Computed values

Task: estimate the DFT (r2SCAN) result for Rh2InSi in Cmcm.
Answer: reflectance (λ = 450 nm) 37 %, reflectance (λ = 550 nm) 43 %, reflectance (λ = 633 nm) 47 % and reflectance (λ = 650 nm) 48 %

Task: estimate the r2SCAN+rVV10 result for AgAlP2S6 in P-31c.
Answer: shear modulus 20 GPa and Young's modulus (Y) 49 GPa

Q: What does DFT (r2SCAN) give for GaAlO2 in R-3m, No. 166?
A: The 4s orbital population per Ga atom (occupied states) is 0.8, the occupied Ga 4s band center relative to the Fermi level is -7.18 eV, the 4p orbital population per Ga atom (occupied states) is 1.6, the occupied Ga 4p band center relative to the Fermi level is -4.35 eV, the 3p orbital population per Al atom (occupied states) is 0.6 and the occupied Al 3p band center relative to the Fermi level is -6.58 eV.

Q: What does DFT (r2SCAN) give for a-Zr0.58Al0.42O1.79 (remark: a learned potential made the glass)?
A: The dielectric constant κ (static) is 18.490.

Q: What does hybrid DFT (HSE06) give for PuOCl2 in Immm, No. 71?
A: The calculated energy gap is 2.09 eV.

Q: What does r2SCAN+rVV10 give for Sr6Bi3O in Cmc2_1, No. 36?
A: The worst-axis ρ0λ is 160 ×10⁻¹⁶ Ω m².

Q: What does DFT (r2SCAN) give for Cd3Se2Te in Imm2, No. 44?
A: The lowest zone-center optical phonon frequency (negative if imaginary) is 37.86 1/cm.

In the lab, KBF4 (Pnma) shows a volume of 13.97 Å³/atom (diffraction).
Q: What does DFT (r2SCAN) give for avogadrite (KBF4) in Pnma?
A: The volume per atom is 13.4 Å^3/atom.

Task: estimate the HSE06 + SOC result for negative charge carriers (e⁻) in wadeite-type Rb2TiSi3O9.
Answer: absolute Seebeck coefficient S(T = 300 K) at doping level N = 1e+18 cm⁻³ -809 uV/K, absolute Seebeck coefficient S(T = 300 K) at doping level N = 1e+19 cm⁻³ -610 uV/K, absolute Seebeck coefficient S(T = 300 K) at doping level N = 1e+20 cm⁻³ -412 uV/K and absolute Seebeck coefficient S(T = 300 K) at doping level N = 1e+21 cm⁻³ -217 uV/K

Task: estimate the DFT (r2SCAN) result for Sr5Ta4O15 in P-3c1.
Answer: optical dielectric constant 4.20, ε_ion 29.9, index of refraction (n) 2.05, n_max − n_min 0.114, normal-incidence reflectance below the band gap 0.118 and αe 39.4 Å³ per formula unit

Task: estimate the DFT (r2SCAN) result for MgZn4S5 in P3m1 (at 300 K).
Answer: third-order force as a percentage of the second-order force for classical thermal displacements 21 and percentage share of four-phonon interactions in the scattering of heat-conducting phonons 12

Q: What does r2SCAN+U give for SrBiFeO4 in P2_1/m, No. 11?
A: The Bi NQCC (absolute value) is 567 MHz, the highest-frequency Bi NQR line is 94.5 MHz, the EFG tensor eigenvalue Vzz for Fe is -6.08 ×10²¹ V/m² and the Fe quadrupolar asymmetry parameter ηQ is 0.24.

Task: estimate the r2SCAN+U shifted to the HSE06 gap result for MgFeInO4 in Imma, No. 74.
Answer: static refractive index n(0) 1.95, optical dielectric constant 3.80, RI at 589 nm 2.00, double refraction at long wavelengths 0.029, 589 nm birefringence 0.032 and constringence 24

Q: What does DFT (r2SCAN) give for LaPdCu in C2/m, No. 12?
A: The ε″ (interband, 0.5 eV) is 53, the ε″ (interband, 0.75 eV) is 44, the ε″ (interband, 1 eV) is 36, the ε″ (interband, 1.25 eV) is 25, the ε″ (interband, 1.5 eV) is 19 and the ε″ (interband, 2 eV) is 15.

Task: estimate the hybrid DFT (HSE06) result for AsSe2 in C2, No. 5.
Answer: optical dielectric constant 9.17, index of refraction (n) 3.03, n_max − n_min 0.845, normal-incidence reflectance below the band gap 0.253 and αe 13.9 Å³ per formula unit

Task: estimate the r2SCAN+rVV10 result for WS2 in P6_3/mmc, No. 194.
Answer: single-layer electron affinity 4.00 eV, layer thickness between outermost atomic planes 3.12 Å, relaxation strain of the exfoliated layer 0.0 %, interlayer spacing in the crystal 6.31 Å and distance of closest approach between atoms of different layers 3.68 Å